Compound & Space group & Case & experiment & Theory & Remark & Result \\
\hline
Cs2NaGaBr6 & Fm-3m & on the lattice of Cs2NaInBr6 & - & DFT-r2SCAN & - & lowest optical phonon at the zone centre (negative if imaginary) 21.89 cm⁻¹; mean electronic relative permittivity 3.115; long-wavelength refractive index (mean over directions) 1.765; birefringence (extraordinary less ordinary index) 0.000 \\
C14H15BrN2O4 & No. 4 & - & - & r2SCAN+rVV10 & - & distance to the next valence band 0.01 eV \\
Fe6ScGa2Ir3O18 & P-31m & - & - & r2SCAN, by a search for non-collinear orders & - & net moment with spins free to turn 0.00 μB per formula unit \\
Sr2CaAg2Al7 & No. 12 & Al-site Zn (ZnAl) (6-fold site), 1 of 21 replaced & - & DFT-r2SCAN & - & substitution energy 0.20 eV \\
BiTaTe4 & No. 12 & - & - & r2SCAN+D3(BJ) & - & formation energy -0.24 eV/atom \\
Ba2Zn4In3Ge & P-4m2 & - & - & DFT-r2SCAN & - & bulk modulus 48 GPa \\
ordered Hf0.75Zr0.25O2 & No. 121 & - & - & DFT-r2SCAN & - & cohesive energy with spin-orbit coupling 7.60 eV/atom \\
Sr2Sb2O2Se3 & C2/m & - & - & DFT-r2SCAN & - & distance to the next valence band 1.71 eV \\
KBr & Pm-3m & - & KBr (Fm-3m): highest zone-centre phonon = 115 cm⁻¹ (film, far-infrared transmission) & r2SCAN+rVV10 & without LO-TO splitting & highest zone-center phonon 103 cm-1 \\
NaIr4P12 & Im-3 & - & - & DFT-r2SCAN & - & permittivity at 633 nm (ε1) 14; permittivity at 633 nm (ε2) 1.8 \\
MoNBr3 & No. 2 & - & - & r2SCAN+rVV10 & - & energy above hull 97 meV/atom; cohesive energy 3.58 eV/atom; density 4.26 g/cm³ \\
TbFe2Si2 & No. 139 & - & - & DFT-r2SCAN & - & interband ε2 (3 eV) 12; interband ε2 (5 eV) 7.6 \\
SrCuAgSb2 & No. 119 & - & - & r2SCAN+rVV10 & - & unscreened plasma energy of free electrons 3.40 eV; lowest plasmon 12.78 eV; sunlight absorbed by an opaque piece 53 %; width of hyperbolic range 0.00 eV; mean interband ε2 from 800 to 2500 nm 18 \\
Rb2AgMnS4 & No. 70 & - & - & r2SCAN+rVV10 & - & energy above hull 95 meV/atom; cohesive energy 3.41 eV/atom; density 3.57 g/cm³ \\
BiScOsO6 & No. 163 & - & - & DFT-r2SCAN & - & nearest neighbours (Os–O) 1.93 Å; nearest neighbours (Sc–O) 2.09 Å; nearest neighbours (Bi–O) 2.35 Å \\
Gd3CdAlS7 & No. 173 & (21-31) facet & - & DFT-r2SCAN & - & surface energy 0.68 J/m2 \\
TiTa2VC2 & No. 6 & - & - & DFT-PBEsol & - & density of states within about 0.2 eV of the Fermi level 0.373 states/eV per atom; shear modulus (Hill average) 126.2 GPa; Young's modulus (Hill average) 320.2 GPa; Drude plasma energy (mean over directions) 3.249 eV; resistivity times mean free path, ρλ (mean over directions) 18.49 10⁻¹⁶ Ω m²; Poisson's ratio (Hill average) 0.269 \\
ZnIn2S4 & No. 186 & - & - & r2SCAN+rVV10 & without LO-TO splitting & highest zone-center phonon 384 cm-1 \\
Y8CTe3S3 & No. 166 & - & - & r2SCAN+rVV10 & - & reflectance (450 nm) 29 %; reflectance (550 nm) 36 %; reflectance (633 nm) 39 %; reflectance (650 nm) 41 % \\
TlSe-type In0.5Ga0.5Se & - & - & - & MS2 & - & density of states within about 0.4 eV of the Fermi level 0.117 states/eV per atom \\
Ca2Ag5Zn4 & Immm & - & - & DFT-r2SCAN & - & plasma frequency 5.33 eV; rms Fermi velocity 8.08 ×10⁵ m/s; resistivity times mean free path 15.0 ×10⁻¹⁶ Ω m²; lowest plasma frequency 4.17 eV; highest plasma frequency 6.46 eV; resistivity times mean free path along best axis 11.3 ×10⁻¹⁶ Ω m² \\
Ru2Si & No. 62 & - & - & DFT-r2SCAN & - & interband ε2 (0.5 eV) 71; interband ε2 (0.75 eV) 61; interband ε2 (1 eV) 44; interband ε2 (1.25 eV) 42; interband ε2 (1.5 eV) 41; interband ε2 (2 eV) 32 \\
MgCaZn3Se5 & No. 44 & - & - & DFT-r2SCAN & - & density 4.254 g/cm³; mean distance to the nearest neighbour 2.525 Å; lattice constant a 4.125 Å; lattice constant b 4.131 Å; lattice constant c 30.03 Å; mean distance from the Se site to its 4 nearest neighbours 2.557 Å \\
alpha-quartz SiO2 & - & Mg-Cu pair (Mg(Si)–Cu(i)) & - & PBE0 & Mg_Si–Cu_i(+1) can rearrange into a lower defect; Mg_Si–Cu_i(0) can rearrange into a lower defect; Mg_Si–Cu_i can rearrange into a lower defect & transition level above valence band (+1/0) 1.56 eV \\